Simulation summary

[optB88-vdW] W5Mo7 in P2/m, Pb substituting for Mo (site 4 of 4), 1 in 14: D(E) averaged from about 0.4 eV below to about 0.4 eV above EF = 0.597 states/eV per atom
[r2SCAN] cubic Ag1 Mg1 Y2 in Fm-3m, #225, point defect Au_Ag, substitution level 1/8: D(E) averaged from about 0.4 eV below to about 0.4 eV above EF = 0.862 states/eV per atom
[PBEsol] orthorhombic Al2 Ru3 W1 in Cmmm, #65: D(E) averaged from about 0.4 eV below to about 0.4 eV above EF = 0.287 states/eV per atom
[r²SCAN+SOC] cubic Cu1 Rh2 Si1 in Fm-3m, #225: D(E) averaged from about 0.4 eV below to about 0.4 eV above EF = 0.423 states/eV per atom
[HSE06] Mn5Fe2Ni7 in P4/mmm, +3.6% biaxial strain in the (001) plane: D(E) averaged from about 0.4 eV below to about 0.4 eV above EF = 0.160 states/eV per atom, spin polarization near the Fermi level = 40.36 %, maximum site-projected spin moment = 4.043 Bohr magnetons
[r2SCAN] tetragonal Rh2 Si2 U1 in I4/mmm, #139: D(E) averaged from about 0.4 eV below to about 0.4 eV above EF = 0.510 states/eV per atom, maximum site-projected spin moment = 2.252 Bohr magnetons; vs measured: ordered moment 1.96 μB (powder, for U, 4.2 K, neutron diffraction)
[BEEF-vdW] monoclinic Pd10 Ta1 V1 in C2/m, #12: D(E) averaged from about 0.4 eV below to about 0.4 eV above EF = 0.817 states/eV per atom, spin polarization near the Fermi level = 25.83 %, maximum site-projected spin moment = 1.413 Bohr magnetons
[rVV10] tetragonal Nb2 Te1 in P4/nmm, #129: D(E) averaged from about 0.4 eV below to about 0.4 eV above EF = 0.704 states/eV per atom, frequency of the highest optical mode at Γ in the computed cell = 230.4 cm^-1
[PBEsol] rhombohedral YAl3 (yttrium trialuminide) in R-3m, #166: D(E) averaged from about 0.4 eV below to about 0.4 eV above EF = 0.320 states/eV per atom, Hill-averaged shear modulus GH = 66.84 GPa, Hill-averaged Young's modulus = 157.8 GPa, second-order elastic constant C11 = 171.8 GPa, second-order elastic constant C12 = 37.26 GPa, second-order elastic constant C13 = 36.94 GPa
[rev-vdW-DF2] tetragonal Ge1 Ni7 P2 Sb2 in I4/mmm, #139, point defect In_Ge, substitution level 1/4: D(E) averaged from about 0.4 eV below to about 0.4 eV above EF = 0.423 states/eV per atom
[r2SCAN] Zr2CoNiGe2 in P-4m2: D(E) averaged from about 0.4 eV below to about 0.4 eV above EF = 0.444 states/eV per atom, spin polarization near the Fermi level = -15.35 %, maximum site-projected spin moment = 1.230 Bohr magnetons
[vdW-DF-C09] rhombohedral Ga9 Sr5 in R-3m, #166, point defect K_Sr (16-fold site), substitution level 1/10: D(E) averaged from about 0.4 eV below to about 0.4 eV above EF = 0.413 states/eV per atom
[HSE06+D3(BJ)] Hf3TiSe5Te3 in P3m1, +2.4% uniaxial strain along [1-100], other dimensions held: D(E) averaged from about 0.4 eV below to about 0.4 eV above EF = 0.194 states/eV per atom
[PBEsol] hexagonal Al3 Ge1 Mn1 Si1 Y3 in P-6, #174, NM calculation: D(E) averaged from about 0.4 eV below to about 0.4 eV above EF = 0.759 states/eV per atom, energy referenced to the solution from a ferromagnetic initial guess = 204.3 meV per Mn atom
[LDA] tetragonal Al5 Hf1 Ni1 in P4/mmm, #123: D(E) averaged from about 0.4 eV below to about 0.4 eV above EF = 0.393 states/eV per atom
[optB88-vdW] rhombohedral Au1 Cu3 in R-3m, #166: D(E) averaged from about 0.4 eV below to about 0.4 eV above EF = 0.264 states/eV per atom
[r2SCAN] tetragonal Co7 Nb1 Rh2 Ta2 in P4mm, #99: D(E) averaged from about 0.4 eV below to about 0.4 eV above EF = 0.786 states/eV per atom
[HSE06] tetragonal Cu1 Pd5 Se8 in I-4m2, #119, point defect V_Se⁰ (next to 4 Pd), 28 atoms per supercell: D(E) averaged from about 0.4 eV below to about 0.4 eV above EF = 0.353 states/eV per atom
[r²SCAN+SOC] triclinic Au11 Pt1 Sr1 in P-1, #2, point defect H_i⁰, 26 atoms per supercell: D(E) averaged from about 0.4 eV below to about 0.4 eV above EF = 0.261 states/eV per atom
[HISS] orthorhombic Ga2 Hf1 Ti3 in Pmc21, #26: D(E) averaged from about 0.4 eV below to about 0.4 eV above EF = 0.557 states/eV per atom
[SCAN] trigonal Ga1 Pd4 Zn1 Zr2 in P-3m1, #164, superlattice with a 1 + 1 repeat: D(E) averaged from about 0.4 eV below to about 0.4 eV above EF = 0.521 states/eV per atom
[rev-vdW-DF2] tetragonal Ba5 Ca2 Sr3 Zn2 in I4mm, #107, ordered I4mm structure with 29% unlike-atom pairs: D(E) averaged from about 0.4 eV below to about 0.4 eV above EF = 1.233 states/eV per atom
[r2SCAN] monoclinic Cr2 In4 S7 Se1 in Cm, #8: D(E) averaged from about 0.4 eV below to about 0.4 eV above EF = 0.300 states/eV per atom, spin polarization near the Fermi level = 43.07 %, maximum site-projected spin moment = 3.392 Bohr magnetons, ΔE_mix vs. Imma CrIn2Se4 and Imma CrIn2S4 = 2.653 meV/atom
[r²SCAN+D3(BJ)] trigonal Hf2 S4 Ta1 Te2 in P3m1, #156, vanadium-for-tantalum substitution, substitution level 1/4: D(E) averaged from about 0.4 eV below to about 0.4 eV above EF = 0.270 states/eV per atom, spin polarization near the Fermi level = 9.83 %, total spin moment ms of the cell = 2.989 Bohr magnetons, maximum site-projected spin moment = 2.161 Bohr magnetons